First-principles data

formula, symmetry, theory, T_D [K], experiment
CuDyGe, "P63mc, #186", r2SCAN0, 328, -
B4C, "Cm, #8", PBE0, 1557, "B4C (rhombohedral, R-3m): Debye temperature = 1300 K"
C2CoLu, "Amm2, #38", B3LYP, 469, "Debye temperature = 444 K (orthorhombic CeNiC2-type, calorimetric, low temperature specific heat)"